Calculated properties

Formula; Space group; System; Method; Remark; Result; experiment
DyAsTe; Pnma; -; r2SCAN; -; atomic volume 25.2 Å³ per atom; volume = 24.71 Å³/atom (153 K, diffraction)
Cd2SnGe3Te4Se2; R3m; -; r2SCANh; -; calculated bandgap energy 1.23 eV; -
ZnIn2O2F4; P42/mnm; -; G₀W₀@r2SCAN; -; "G₀W₀ onset energy for fast impact ionization by hot electrons 13.1 eV; calculated G₀W₀ QP energy gap taken as input to the ionization rates 3.98 eV; onset energy of fast impact ionization for holes (G0W0) 12.6 eV; one-shot GW lifetime of electrons 15 eV above the bottom of the conduction band 5.25 fs"; -
Sc3AsSe3; Pm-3m; temperature: 300; Boltzmann equation in r2SCAN; without scattering by electrons; "avg. lattice thermal conductivity (LTC) at 300 K with the r2SCAN meta-GGA 8.92 W/m·K; 300 K lattice thermal conductivity (LTC) in the lowest-κ direction from r2SCAN Boltzmann transport calculations 8.92 W/m·K; κ_ph anisotropy ratio (max/min, 300 K, r2SCAN-BTE) 1.00"; -
La(CO₃)F; P6̄2m; -; r2SCAN; -; "Δa/a (%) per 1% ΔV/V 0.38; % change in c per 1% change in cell volume 0.25"; -
Sr₄SnBiO; Cmcm; -; r2SCAN+rVV10; -; density of states at the Fermi level with spin-orbit coupling 0.51 per eV per atom; -
Mg₃RhPd₂Ga₃; P6̄2m; Ca_Mg, substitution level 1/9; PBEsol; doubtful: it relaxed to a cell whose proportions differ from the given one's by over 8%; density of states within about 0.4 eV of the Fermi energy 0.401 states/eV per atom; -
cristobalite-like BPO₄; -; based on the r2SCAN crystal structure; LC-ωPBE; -; calculated bandgap energy 15.38 eV; -
SnGe₂S₆; C2/c; -; MACE-MPA-0+D3(BJ) (machine-learned potential); -; B_0 23 GPa; -
KAsF₆; R3̄m; Ge_As, at the chemical potential limit most favorable to the defect; r2SCAN with HSE06 band edges; further charges may be stable; "charge-state 0 formation energy (E_F at the VB maximum) 0.25 eV; charge-state -1 formation energy (E_F at the VB maximum) 3.96 eV"; -
MgSnHg₂S₄; I4̄2m; -; HSE06; -; "crystallographic density D_x 5.200 g/cc; average nearest-neighbor distance 2.528 angstrom; lattice parameter a 6.073 angstrom; unit cell dimension c 11.65 angstrom; average of the 4 shortest interatomic distances from the Sn site 2.781 angstrom"; -
CsBBr₄; Cmcm; -; r2SCAN+rVV10; -; "E above hull 58 meV atom⁻¹; E_coh 3.23 eV per atom; crystallographic density D_x 3.27 g/cc"; -
Cs4B9S9; P-1; (1-10) surface, ending in S over Cs, from the bulk band edges; HSE06; -; E_vac − E_CBM 1.39 eV; -
K₂BaV₃F₁₂; C2/m; -; HSE06; -; calculated single-spin-channel band gap 7.93 eV; -
IrSF; P3m1; -; r2SCAN+rVV10 shifted to the HSE06 gap; -; "calculated optical absorption onset relative to E_g 0.94 eV; direct optical absorption onset E_onset at 10 μm⁻¹ 3.28 eV; absorption coefficient at 589 nm from direct transitions 0.00 per μm; ideal solar conversion efficiency of a 0.5 micron thick PV cell without phonon-assisted absorption 2.0 %"; -
K₃YLu₂Te₆; C2/m; -; LDA (VWN); doubtful: it includes the strain energy of another functional's geometry; enthalpy of mixing ΔH_mix from the R3̄m end members KLuTe₂ and KYTe₂ 0.599 meV atom⁻¹; -
Zr₂TiNi₄Sb₄; I4̄2m; conduction-band electrons; r2SCAN with spin–orbit coupling; The undoped crystal's own electrons and holes change the coefficient by 10 μV/K or more up to 10¹⁸ per cm³ at 600 K and up to 10¹⁹ at 900 K, and the second set's often at heavier doping and lower temperature too. Those values hang on the gap, and on giving electrons and holes the same relaxation time. HSE06 gives these bands a gap of 0.69 eV; (PF/τ)_max (300 K, abs(S) ≥ 100 μV/K) 13 ×10¹⁰ W/(m K² s); -
Hf₃Rh₂CuAl₃; P6̄2m; -; r2SCAN; -; "Hf 5d projected DOS at the Fermi level (states/eV per Hf atom) 0.31; Rh 4d projected DOS at the Fermi level (states/eV per Rh atom) 0.28; Cu 3d projected DOS at the Fermi level (states/eV per Cu atom) 0.045; Al 3p projected DOS at the Fermi level (states/eV per Al atom) 0.12"; -
CsTi₄Ru₄Os₆Al₄As₂; I4/mmm; -; r2SCAN; -; "modulus of elasticity in shear 61 GPa; tensile modulus 153 GPa"; -
pyrochlore Y₂Mn₂O₇; -; -; PBEsol+U; -; static dielectric constant ε_0 19.7; -
Sr₂PdAl₆; P3̄m1; -; r2SCAN; -; "abs(C_Q) for Pd 34.0 MHz; highest Pd NQR frequency 10.2 MHz; electric field gradient V_zz at Al -1.88 ×10²¹ V/m²; (V_xx − V_yy)/V_zz at the Al site 0.52; abs(C_Q) for Al 6.67 MHz; highest Al NQR frequency 1.91 MHz"; -
Sr₃Rh₄Ga₂; C2/m; -; r2SCAN; -; electronic density of states at the Fermi level N(E_F) 0.50 per eV per atom; -
NiPtCu₆; P4/mmm; -; EAM (force field); without LO-TO splitting; highest-frequency Γ mode without LO–TO splitting 288 cm^-1; -
Zn₂P₂S₆; P1̄; -; r2SCAN+rVV10; -; "stiffness coefficient c45 2.1 GPa; stiffness coefficient c46 1.6 GPa; stiffness coefficient c56 -2.8 GPa"; -